Within r2SCAN shifted to the HSE06 gap, K3FeO2 (space group P4_12_12, tetragonal) is found to have a calculated onset above band gap of 0.03 eV, an onset of direct absorption at 10 per μm of 2.73 eV, a direct absorption at 589 nm of 0.00 per μm and an efficiency of an ideal solar cell 0.5 μm thick by direct absorption of 9.4 %.

CuNb2Te4 (space group Pm, monoclinic) was studied in r2SCAN, where its nearest neighbours (Cu–Te) equals 2.57 Å and its nearest neighbours (Nb–Te) equals 2.73 Å.

C14H16Cl2N2O6 (space group P-1, triclinic) (-1.2% (100) biaxial strain) was studied in HSE06+D3(BJ), where its calculated smallest direct gap equals 2.516 eV.

the hexagonal CdSe(10-10)/Mg2Sn(111) heterojunction was studied in r2SCAN+rVV10 with HSE06 band edges, where its valence offset (film less substrate) equals -1.49 eV and its conduction offset (film less substrate) equals -0.07 eV.

AgCd2InSe4 (space group I-42m, tetragonal) was studied in r2SCAN + SOC (remark: The undoped crystal's own electrons and holes change the coefficient by 10 μV/K or more up to 10¹⁹ per cm³ at 900 K, and the second set's often at heavier doping and lower temperature too. Those values hang on the gap, and on giving electrons and holes the same relaxation time. r2SCAN usually makes a gap too narrow. HSE06 gives these bands a gap of 1.13 eV), where its undoped Seebeck coefficient (600 K) equals -427 μV/K and its undoped Seebeck coefficient (900 K) equals -286 μV/K.

Within r2SCAN with HSE06 band edges, Li replacing Sr in Sr2RhSbO6 (space group P2_1/c, monoclinic) is found to have a transition level above valence band (0/-1) of 0.12 eV and a transition level below conduction band (0/-1) of 1.91 eV.

Y2Zn (space group Pnma, orthorhombic) was studied in r2SCAN, where its shear modulus equals 31.4 GPa, its Young's modulus equals 78.9 GPa, its Poisson ratio equals 0.26, its density equals 5.20 g/cm³, its hydrostatic bulk modulus equals 54.1 GPa and its universal anisotropy index equals 0.62.

the Nb3SiN(130) surface (space group Cmcm, orthorhombic) was studied in r2SCAN, where its work function equals 4.0 eV.

Within r2SCAN shifted to the HSE06 gap + SOC, Cs2CaMgBi2 (space group P-4m2, tetragonal) is found to have a refractive index at long wavelengths of 2.86, an electronic permittivity of 8.18, a refractive index at 589 nm of 3.58, a birefringence at long wavelengths of 0.102, a birefringence at 589 nm of 0.066 and an onset of direct absorption at 1 per μm of 1.07 eV.

FeIn2Si (space group P4/nmm, tetragonal) was studied in r2SCAN, where its energy of formation equals -0.1 eV per atom.

SrVOSe2 (space group C2/m) was studied in r2SCAN, where its plasma frequency equals 1.74 eV, its rms Fermi velocity equals 2.84 ×10⁵ m/s, its resistivity times mean free path equals 52.4 ×10⁻¹⁶ Ω m², its lowest plasma frequency equals 0.91 eV, its highest plasma frequency equals 2.27 eV and its resistivity times mean free path along best axis equals 27.9 ×10⁻¹⁶ Ω m².

Within r2SCAN, the β-HCoO2(10-10) surface (5.8 Å thick) is found to have a surface energy of 2.8 J/m².

Within MACE-MPA-0 (machine-learned potential), PdPt3Ni6 (space group Pm, monoclinic) is found to have an energy of formation of 0.0 eV per atom.

Ba2NBr (space group R-3m) was studied in r2SCAN+rVV10, where its volume equals 29 Å³ per atom.

Within r2SCAN shifted to the HSE06 gap, YCu3S3 (space group R-3, rhombohedral) is found to have a refractive index at 589 nm (across c) of 3.05 and a refractive index at 589 nm (along c) of 3.28.

Within MACE-MPA-0 (machine-learned potential), Cu4Bi (space group I4/m) is found to have a lowest optical phonon at the zone centre (negative if imaginary) of 83.36 cm⁻¹.

CrRh4 (space group I4/m, tetragonal) (+1% axial strain in the [100] direction) was studied in rev-vdW-DF2, where its density of states within about 0.2 eV of the Fermi level equals 1.139 states/eV per atom, its spin polarisation near the Fermi level equals 17.47 % and its largest spin moment on one atom equals 1.928 μB.

Within r2SCAN+rVV10, ZrNI (space group R-3m) (at 600 K) is found to have a lattice thermal conductivity of 5.2 W/(m K), an isotopically pure lattice thermal conductivity of 5.2 W/(m K), a lattice thermal conductivity in 100 nm grains of 3.7 W/(m K), a lattice thermal diffusivity of 2.8 mm²/s, an isochoric heat capacity of 1.87 MJ/(m³ K) and a heat capacity weighted anharmonic linewidth percent of frequency of 3.0.

Sc4As3S (space group Cmmm, orthorhombic) (+2% biaxial (001) strain at constant perpendicular cell length) was studied in PET-MAD-S 1.6 (machine-learned potential), where its lowest optical phonon at the zone centre (negative if imaginary) equals 99.59 cm⁻¹.

CaMnSbH (space group P4/nmm, tetragonal) was studied in r2SCAN (remark: not the ground state), where its density of states within about 0.4 eV of the Fermi level equals 0.454 states/eV per atom, its spin polarisation near the Fermi level equals -14.41 % and its largest spin moment on one atom equals 3.447 μB.

KEuSiS4 (space group P2_1, monoclinic) was studied in HSE06, where its calculated band gap equals 1.0 eV. When KEuSiS4 (P21) is measured, the band gap is 1.72 eV.

ordered Cs2Ga2.5Al0.5 (space group C2, monoclinic) was studied in r2SCAN, where its electron mass (along b) equals 0.25 m_e, its electron mass (at 20° from c) equals 0.47 m_e and its electron mass (at 20° from the normal to the bc plane) equals 2.3 m_e.

CaFeAuP (space group P4/nmm, tetragonal) was studied in r2SCAN, where its field gradient Vzz (Ca) equals -2.19 ×10²¹ V/m², its field gradient's asymmetry (Ca) equals 0.03, its quadrupole coupling size (Ca) equals 2.17 MHz, its highest NQR line (Ca) equals 0.464 MHz, its field gradient Vzz (Fe) equals 1.02 ×10²¹ V/m² and its field gradient's asymmetry (Fe) equals 0.11.

Free holes in CaMg2F6 (space group C2/m, monoclinic) was studied in HSE06 + SOC (remark: The holes are so heavy that they may hop rather than move in bands, which the calculation assumes), where its Seebeck coefficient at 300 K (doping 1e+18 per cm³) equals 845 μV/K, its Seebeck coefficient at 300 K (doping 1e+19 per cm³) equals 647 μV/K, its Seebeck coefficient at 300 K (doping 1e+20 per cm³) equals 448 μV/K and its Seebeck coefficient at 300 K (doping 1e+21 per cm³) equals 250 μV/K.

Within r2SCAN, ZrPt4Al3 (space group R-3m, rhombohedral) is found to have a states at Fermi level with spin-orbit coupling of 0.28 per eV per atom and a cohesive energy with spin-orbit coupling of 5.68 eV/atom.

Within r2SCAN + SOC, CuSiAsS (space group R3m) (remark: The undoped crystal's own electrons and holes change the coefficient by 10 μV/K or more up to 10¹⁹ per cm³ at 600 K and up to 10²⁰ at 900 K, and the second set's often at heavier doping and lower temperature too. Those values, of which some even have their sign reversed, hang on the gap, and on giving electrons and holes the same relaxation time. r2SCAN usually makes a gap too narrow. HSE06 gives these bands a gap of 0.99 eV) is found to have a undoped Seebeck coefficient (a, 300 K) of -294 μV/K, a undoped Seebeck coefficient (a, 600 K) of -197 μV/K, a undoped Seebeck coefficient (a, 900 K) of -178 μV/K, a undoped Seebeck coefficient (c, 300 K) of -382 μV/K, a undoped Seebeck coefficient (c, 600 K) of -192 μV/K and a undoped Seebeck coefficient (c, 900 K) of -122 μV/K.

Within r2SCAN, the (101) surface of Sc4GeS3 (space group I4/mmm) (ending in half a plane of ScS over ScS and ScGe) is found to have a surface energy of 1.0 J/m².

Within r2SCAN+rVV10, CsRbAg2HfTe4 (space group P2, monoclinic) is found to have an electrons per atom (filled shells, Cs 5p) of 6.0, a band centre from the valence band top (filled shells, Cs 5p) of -8.64 eV, an electrons per atom (filled shells, Rb 4p) of 6.0, a band centre from the valence band top (filled shells, Rb 4p) of -11.57 eV, an electrons per atom (filled shells, Ag 4d) of 9.9 and a band centre from the valence band top (filled shells, Ag 4d) of -3.98 eV.

ordered Ta0.25Nb0.75As0.25P0.75 (space group C2, monoclinic) was studied in AM05, where its calculated gap between filled and empty levels equals 0.000 eV.

Within r2SCAN with HSE06 band edges, Eu replacing Pb in ordered PbZr0.2Ti0.8O3 (space group Cmm2, orthorhombic) (on the 4e position, fractional coordinates 0, 0.2, -0.01) is found to have a zero phonon line (hole capture at charge 0) of 1.62 eV, a relaxation energy (hole capture at charge 0) of 0.50 eV, a mean phonon energy (hole capture at charge 0) of 57 meV, a lower bound on the Huang Rhys factor (hole capture at charge 0) of 8.9, a classical barrier to nonradiative capture (hole capture at charge 0) of 0.61 eV and an emission peak if radiative (hole capture at charge 0) of 1.11 eV.

TiPtZn (space group P4/nmm, tetragonal) was studied in PBEsol, where its bulk modulus equals 149 GPa.

Within HSE06, KH2SI (space group Pmma, orthorhombic) is found to have a calculated least direct gap of 4.98 eV, a calculated band gap with spin-orbit coupling of 4.71 eV and a calculated least direct gap with spin-orbit coupling of 4.71 eV.